Calculated properties

compound, symmetry, case, expt., functional, remark, result
LaMg2PtAu, "I4mm, tetragonal", -, -, r2SCAN meta-GGA, -, calculated band gap with SOC 0.00 eV
"amorphous zinc indium gallium oxide (In/(Zn+In+Ga) = 0.35, Ga/(Zn+In+Ga) = 0.16)", -, -, -, r2SCAN+rVV10, a learned potential made the glass, average Ga Born effective charge Z* 2.91 e; average In Born effective charge Z* 3.18 e; average O Born effective charge Z* -2.09 e; average Zn Born effective charge Z* 2.13 e
Sc4Au2AgGa, "R-3m, rhombohedral", -, -, vdW-DF-C09, -, D(E) averaged from about 0.2 eV below to about 0.2 eV above EF 0.801 states/eV per atom
A15 Nb3Rh, -, "+1.5% biaxial strain in the (001) plane, other dimensions held", -, HSE06 hybrid DFT, -, frequency of the lowest Γ-point optical mode (negative values denote imaginary frequencies) 104.1 1/cm
Y2ScPdO, "P4/mmm, tetragonal", -, -, r2SCAN meta-GGA, -, λ_dip (reflectance) 420 nm; reflectivity at the dip wavelength 31 %
NiGa5, "I4/mcm, tetragonal", -, -, r2SCAN meta-GGA, -, average on-site force constant of Ni 107 N/m; average on-site force constant of Ga 83 N/m
Cu3MnV4O14, "P1, triclinic", -, -, r2SCAN+U, -, occupation n_3d per Cu atom 9.1; occupied Cu 3d band center relative to the valence band maximum -4.28 eV; occupation n_3d per Mn atom 5.1; occupied Mn 3d band center relative to the valence band maximum -2.64 eV; occupation n_3d per V atom 2.9; occupied V 3d band center relative to the valence band maximum -4.54 eV
NdTaO4, P21/c, -, -, r2SCAN meta-GGA, -, bulk-to-shear modulus ratio 3.05; longitudinal sound velocity 5.20 km s⁻¹; transverse sound velocity 2.49 km s⁻¹; average speed of sound 2.79 km s⁻¹; θ_Debye 352 K; amorphous limit of the lattice thermal conductivity 1.0 W/mK
BaVO2(SeO3)F, "Pbca, orthorhombic", -, "volume 15.45 Å³/atom (293 K, diffraction)", r2SCAN meta-GGA, -, atomic volume 15.5 Å³ per atom
ZrNiGe half-Heusler, -, "+3% biaxial strain in the (001) plane, other dimensions held", -, DD-RSH-CAM, -, calculated smallest direct gap 0.859 eV
Ca2Ni2O5, "P4/mmm, tetragonal", +3.6% biaxial strain in the (110) plane, -, r2SCAN meta-GGA, -, energy relative to the unstrained structure 25.23 meV/atom; mean in-plane stress (negative in compression) 9.713 GPa
HoSeF, "Pnma, orthorhombic", at 600 K, -, r2SCAN meta-GGA, -, median group velocity of heat-carrying phonons along the direction of lowest thermal conductivity 1.4 km s⁻¹; median lifetime of heat-carrying phonons along the direction of lowest thermal conductivity 7.7 ps
Ca3Fe3N5, "P-1, triclinic", -, -, r2SCAN meta-GGA, -, stiffness matrix element C11 198 GPa; stiffness matrix element C12 84.3 GPa; stiffness matrix element C13 60.2 GPa; stiffness matrix element C22 163 GPa; stiffness matrix element C23 83.7 GPa; stiffness matrix element C33 181 GPa
VCrO2, "R-3m, rhombohedral", spins parallel, -, HSE06 hybrid DFT, -, magnetic moment 0.45 μB per atom
ZrPt2In, "Pm-3m, cubic", -, -, HSE06 hybrid DFT, doubtful: it includes the strain energy of another functional's geometry, ΔE vs. Fm-3m order 38.63 meV/atom
Y3IrPd2Al3, "P-62m, hexagonal", -, -, r2SCAN meta-GGA, -, CIE L* 75; CIELAB a* -1; b* 7; colour coordinate C* (CIELAB) 7
BaAu6Sb2, P4/mmm, -, -, r2SCAN meta-GGA, -, stiffness matrix element C11 103 GPa; stiffness matrix element C12 28.0 GPa; stiffness matrix element C13 64.5 GPa; stiffness matrix element C33 90.5 GPa; stiffness matrix element C44 2.8 GPa; stiffness matrix element C66 4.8 GPa
(20-1)-oriented La2Ni5B4 surface, "C2/m, monoclinic", "outermost layer B, subsurface La", -, r2SCAN meta-GGA, -, workfunction 3.41 eV
Sr2InSi, "Amm2, orthorhombic", -, -, r2SCAN meta-GGA, -, λ 0.200; conduction-electron mean free path at 300 K 8.360 nm
bytízite (Cu3SbSe3), -, -, "formation enthalpy -164 kJ/mol (powder, 298 K, EMF)", "r2SCAN, corrected for spin-orbit coupling", -, enthalpy of formation -0.18 eV/atom
Ba4Mg3Ag, P4/mmm, -, -, r2SCAN meta-GGA, -, mean Bader atomic volume of barium 35.0 Å3; mean Bader atomic volume of magnesium 45.6 Å3; mean Bader atomic volume of silver 42.0 Å3
LaInGe2, "P4/mmm, tetragonal", -, -, r2SCAN meta-GGA, -, real part of the dielectric constant at a wavelength of 633 nm -17; Im(ε) at 633 nm 17
Mn2AuC, R-3m, -, -, r2SCAN meta-GGA, -, calculated band-gap energy 0.00 eV
R-3m SrCN2(01-12) on Fd-3m Lu2Ti2O7(110), -, -, -, r2SCAN+rVV10 with HSE06 band edges, -, ΔEv (SrCN2 relative to Lu2Ti2O7) 1.50 eV; ΔEc (SrCN2 relative to Lu2Ti2O7) 1.63 eV
CoPd5Ge3, "Amm2, orthorhombic", -, -, r2SCAN meta-GGA, -, maximum local magnetic moment 2.00 μ_B; magnetization 0.00 T; magnitude of the spin polarization at the Fermi level 0.00 %; min(E_non-FM) − EFM -15 meV per magnetic atom
amorphous silicon-oxygen (33.3 at.% Si and 66.7 at.% O), -, Tl replacing Si (Tl(Si)), -, HSE06 hybrid DFT, this method missed its lab check; a learned potential made the glass; HSE06 spreads holes too much in silica; often inside a band, "σ of the vertical level E − EV over sites, q = -1 → -2 0.33 eV"
Ca2Ge3O8, "C2/m, monoclinic", "Sb replacing Ge (Sb(Ge)), site 4h at 0 0.26 0.5, in the growth that favours it most", -, r2SCAN with HSE06 band edges, -, formation energy for EF in the middle of the band gap -0.08 eV
BaCaVO(PO4)2, "P2_1/c, monoclinic", -, -, r2SCAN+U, -, average Ba vibrational frequency ωav 88 1/cm; average Ca vibrational frequency ωav 215 1/cm; average V vibrational frequency ωav 350 1/cm; average P vibrational frequency ωav 637 1/cm; average O vibrational frequency ωav 493 1/cm
Fe6Co, "R-3m, rhombohedral", -, -, r2SCAN+rVV10, -, elongation of the crystal's equilibrium form 1.01; flatness of the equilibrium crystal shape 1; area-weighted mean surface energy from the Wulff construction 2.97 J m-2; formation energy of a 5-nanometer particle 0.188 eV/atom; sphericity (Wulff construction) 0.98
Ti4NiAu, "P4/mmm, tetragonal", -, -, r2SCAN + spin-orbit coupling, -, orbital moment of Ni for c-axis magnetisation 0.008 μ_B
In6GaSb7, P1, "neutral Sb-on-In antisite (site 5 of 6), 28-atom cell", -, GGA-PBEsol, -, calculated ε(lowest unoccupied) − ε(highest occupied) 0.000 eV
MgZnGe, "P4/nmm, tetragonal", -, -, r2SCAN meta-GGA, -, N(EF) 0.22 per eV per atom